First-principles data

AlCuZn2 in I4/mmm, neutral zinc vacancy, 36-atom simulation cell by r2SCAN → density of states within about 0.4 eV of the Fermi energy 0.321 states/eV per atom
Ir (iridium) in I4/mmm, substitutional arsenic dopant, 1 out of 36 by r2SCAN+SOC → density of states within about 0.4 eV of the Fermi energy 0.922 states/eV per atom
Ir8Ni3 in C2/m, +1.5% strain along [001], no Poisson relaxation by PBEsol → density of states within about 0.4 eV of the Fermi energy 1.213 states/eV per atom, E_strained − E_unstrained 4.611 meV per atom, uniaxial stress σ (positive in tension) 7.487 GPa
ScV2B6 in P6/mmm by r2SCAN → density of states within about 0.4 eV of the Fermi energy 0.308 states/eV per atom
Al6Cu5 in Immm, keeping the Pt5Al6 lattice by HSE06 → density of states within about 0.4 eV of the Fermi energy 0.253 states/eV per atom
MgTe5Y4 in I4/m, neutral yttrium self-interstitial, 30-atom simulation cell by HSE06 → density of states within about 0.4 eV of the Fermi energy 0.489 states/eV per atom
Ga4Mn in Im-3m, external pressure of 4 GPa by LDA+SOC → density of states within about 0.4 eV of the Fermi energy 0.512 states/eV per atom, maximum atom-resolved spin moment 0.779 Bohr magnetons, maximum magnitude of the site-projected orbital moment 0.003 Bohr magnetons; vs experimental value: Ga4Mn (cubic PtHg4 type, Im-3m) at ambient pressure: ordered moment 0.8 μB (for Mn, 1.5 K, neutron powder diffraction)
Fe2SSe in P4mm by rev-vdW-DF2 (remark: doubtful) → density of states within about 0.4 eV of the Fermi energy 0.708 states/eV per atom